When rock-salt ScSb (Fm-3m) is calculated with PBEsol, the volume per atom is 24 Å³ per atom. In the lab, it shows a volume of 25.05 Å³/atom (diffraction).
We ran PET-OMAD-S (machine-learned potential) on MoRu2Al (Fm-3m) and found that its volume per atom is 14 Å³ per atom.
When MgFeF6 (P21/c) is calculated with r2SCAN+U, the volume per atom is 12 Å³ per atom.
When SnSi₃ (P3m1, #156) is calculated with GFN1-xTB (tight binding), the volume per atom is 24 Å³ per atom.
We ran LDA on 2H-SiGe and found that its volume per atom is 21 Å³ per atom.
We ran PBEsol on ScIn₂AlN₄ (Cmmm, #65) and found that its volume per atom is 11 Å³ per atom.
We ran r²SCAN on Sc₂Cu₈Be₉ (R3̄m, #166) and found that its volume per atom is 11 Å³ per atom.
When Mn₂Ni₂Al (I4/mmm, #139) is calculated with r2SCAN+rVV10, the volume per atom is 12 Å³ per atom.